Task: estimate the BLYP result for Na2ClF (P4/mmm) (remark: doubtful: the cell and its end members may not have kept one structure).
Answer: enthalpy of mixing ΔH_mix from the Fm-3m end members NaCl and NaF 128.3 meV/atom

Task: estimate the LDA result for Mg2CdZn3S6 (P3m1).
Answer: theoretical largest energy gap near the Fermi level 1.734 eV and theoretical energy gap between occupied and unoccupied states 1.734 eV

Task: estimate the spin-polarised G0W0 from r2SCAN (with PBE+U's spin-orbit coupling added) result for MgVO2 (I41/amd) (start: r²SCAN).
Answer: G0W0 quasiparticle band gap including spin-orbit coupling (r2SCAN starting point) 2.63 eV, conduction band edge spin splitting (r2SCAN+G0W0 with SOC) 0.00 eV and r2SCAN+G0W0+SOC separation between the conduction band edge and the lowest unoccupied d state 0.69 eV

Task: estimate the r2SCAN+rVV10 result for wurtzite lithium fluoride (P63mc).
Answer: theoretical E_g 8.5 eV
In the lab, LiF (Fm-3m) shows a band gap of 13.6 eV (direct, at zone centre).

Task: estimate the LDA result for YLuPt2Sb2 (P-4m2).
Answer: average volume per atom 22 A^3/atom

Q: What does r2SCAN+rVV10 give for MgBi (R-3m)?
A: The density is 6.84 g/cm³, the cohesive energy per atom is 2.39 eV/atom and the density of states at the Fermi level is 0.015 per eV per atom.

Q: What does r²SCAN give for Ba3In2O5Cl2 (I4/mmm)?
A: The average volume per atom is 19 A^3/atom.
Measurements on it find a volume of 18.64 Å³/atom (diffraction).

Task: estimate the PBEsol result for ZrAu2In (Fm-3m) (fixed ZrCu2In cell) (remark: doubtful).
Answer: Fermi velocity averaged over the Fermi surface 7.395 10⁵ m/s

Q: What does PBE give for ScMgGe (P63/mmc) (remark: doubtful: it includes the strain energy of another functional's geometry)?
A: The ΔH_f is -0.5 eV/atom.

Q: What does PBE give for Yb4Bi3 (I-43d)?
A: The density is 10.00 g/cm³, the E_hull (compound itself excluded from the hull) is -87 meV/atom, the cohesive energy per atom is 2.88 eV/atom and the density of states at the Fermi level is 1.92 per eV per atom.

Q: What does PET-MAD, harmonic (on a structure that the potential relaxed and DFT didn't) give for SrIn6 (Cmmm) (element: Sr)?
A: The MLIP-predicted lowest ω_opt(Γ) (< 0 if imaginary) is -4 cm^-1, the ω_max(Γ) (MLIP, no LO-TO splitting) is 164 cm^-1, the lowest cell-doubling zone-boundary phonon frequency (MLIP, imaginary modes shown as negative) is -8 cm^-1, the MLIP minimum phonon frequency ω_min (negative if imaginary, otherwise 0) is -8 cm^-1 and the MLIP maximum phonon frequency is 171 cm^-1.

Task: estimate the r²SCAN result for NiGa2 (P-3m1).
Answer: lowest optical phonon frequency at Γ (imaginary shown as negative) 80.65 cm^-1